compound  space group  system  method  volume [Å³/atom]  experiment
lithium lanthanum orthosilicate  Pbcn  -  HSE06  11.6  -
In$_{3}$La$_{7}$Ba$_{2}$N$_{3}$  Cmmm  -  GGA-PBE  28.9  -
Be$_{2}$NiB$_{2}$  P4/mbm  -  GGA-PBE  7.7  -
LuKSe$_{2}$  R$\bar{3}$m  -  HSE06  28.2  -
copper  -  +2% [111] uniaxial strain  GGA-PBE  12.0  unstrained Cu (Fm-3m): volume 11.83 Å³/atom (diffraction)
Ti5AlSn2  I4/mcm  -  r²SCAN  18.1  -
lead orthosilicate  Imm2  -  r²SCAN  20.1  Pb2SiO4 (C2): volume 16.01 Å³/atom (diffraction)
Hf$_{2}$BTe$_{2}$  R$\bar{3}$m  -  r²SCAN+rVV10  22.4  -